As4BaCu8 [I4/m]
functional: PBEsol
superconducting temperature at other mu star (0.10): 0.13 K
superconducting temperature at other mu star (0.16): 0.00 K

HfO2 [Pca21], Sr_Hf–Ta_Hf pair
functional: HSE06
remark: the host may rearrange around Sr_Hf–Ta_Hf(+2); the host may rearrange around Sr_Hf–Ta_Hf(+1)
transition level above valence band (+2/+1): 0.57 eV
transition level below conduction band (+2/+1): 5.52 eV

Ca5CoO6 [C2/m], (131)-oriented surface, Ca5CoO6 termination above Ca5CoO6, from the bulk band edges
functional: HSE06
surface electron affinity: 0.36 eV

AgAuK2S2 [C2/m]
functional: LDA
formation energy: -0.75 eV/atom

TeO2 [Pbcn]
functional: HSE06+D3
magnetic moment: 0.00 μB/atom

Hf2ON2 [P1]
functional: r²SCAN shifted to the HSE06 gap
refractive index at 589 nm (at 47° from a): 2.54
refractive index at 589 nm (at 43° from b): 2.58
refractive index at 589 nm (at 35° from c): 2.60

Ba2ErCu4O8 [Cmmm]
functional: r²SCAN
states at the Fermi level per eV per atom of its element (Ba 5d): 0.012
states at the Fermi level per eV per atom of its element (Er 5d): 0.005
states at the Fermi level per eV per atom of its element (Cu 3d): 0.25
states at the Fermi level per eV per atom of its element (O 2p): 0.13

Li2PdO2 [Immm], at 600 K
functional: r²SCAN
lattice thermal conductivity within one 100 nm grain (a): 12 W/(m K)
lattice thermal conductivity within one 100 nm grain (b): 4.0 W/(m K)
lattice thermal conductivity within one 100 nm grain (c): 4.3 W/(m K)

FeO24P6Sn2Ti3 [P1]
functional: r²SCAN+U and HSE06
highest polar longitudinal frequency: 1258 cm-1

BeCdSe2 [Pna21], (100)-oriented surface
functional: r²SCAN
surface energy: 0.38 J/m2

AsCdCsSe3 [P21/c], H_i
functional: r²SCAN+rVV10 with HSE06 band edges
remark: further charges may be stable
transition level above valence band (+1/-1): 1.52 eV
transition level below conduction band (+1/-1): 1.31 eV

Ag2Si2Sm [I4/mmm], (001)-oriented surface, Si termination above Sm
functional: r²SCAN
work function: 4.85 eV

CH/ZrSeS heterobilayer
functional: r²SCAN+rVV10 with HSE06 band edges
remark: unreliable, as it has next to no gap
electron barrier from the lower sheet into the upper: 3.51 eV

AuMo2V3 [P4/mmm]
functional: r²SCAN
shear modulus: 82.0 GPa
Young's modulus: 216 GPa
Poisson ratio: 0.32
density: 10.1 g/cm³
hydrostatic bulk modulus: 196 GPa
universal anisotropy index: 0.18

Ag2CdSnTe2Se2 [Fmm2]
functional: r²SCAN+rVV10
elastic constant (C11): 66.7 GPa
elastic constant (C12): 30.6 GPa
elastic constant (C13): 40.7 GPa
elastic constant (C22): 71.7 GPa
elastic constant (C23): 43.2 GPa
elastic constant (C33): 57.8 GPa

CoNiO2 [R-3m], on the lattice of PtCoO2
functional: AM05
magnetic moment: 0.00 μB/atom

fergusonite LaNbO4 [C2/c], Nb 3d core level, reference: niobium, in space group 229
functional: r²SCAN
binding energy from the valence band top: 204.29 eV
binding energy shift: 1.99 eV
initial state part of the shift: 0.02 eV
screening part of the shift: 1.97 eV

KCmS2 [R-3m]
functional: r²SCAN+rVV10
nearest neighbours (Cm–S): 2.81 Å
nearest neighbours (K–S): 3.19 Å

FKNb2O6Sr [Immm]
functional: r²SCAN
hole mass (along a): 0.98 m_e
hole mass (along b): 1.0 m_e

BeZnSn2As4 [I-4]
functional: r²SCAN
remark: signs depend on the cell's orientation
ions' part of the Pockels coefficient (r63): 0.57 pm/V
ions' part of the Pockels coefficient (r41): 0.81 pm/V
ions' part of the Pockels coefficient (r51): 0.06 pm/V
ions' part of the Pockels coefficient (r13): -0.06 pm/V

CuTaF6 [R-3]
functional: r²SCAN
mean on site force constant (Cu): 57 N/m
mean on site force constant (Ta): 673 N/m
mean on site force constant (F): 140 N/m

NbO4Sc [Cmmm], -0.8% uniaxial strain along [100]
functional: GW (G0W0 from r²SCAN)
calculated band gap: 3.67 eV
measured: unstrained NbO4Sc (monoclinic wolframite-type, P2/c): band gap 4.8 eV (powder, UV-vis diffuse reflectance)

Ruddlesden-Popper F7K3Ni2
functional: r²SCAN+U
shear modulus: 32.0 GPa
Young's modulus: 82.2 GPa
Poisson ratio: 0.29
density: 3.60 g/cm³
hydrostatic bulk modulus: 64.0 GPa
universal anisotropy index: 0.57

B6Ta3V2 [Cmmm]
functional: r²SCAN
absorption of a small sphere in water (400 to 700 nm): 14 μm²/μm³
absorption of a small sphere in water (700 to 1350 nm): 5.3 μm²/μm³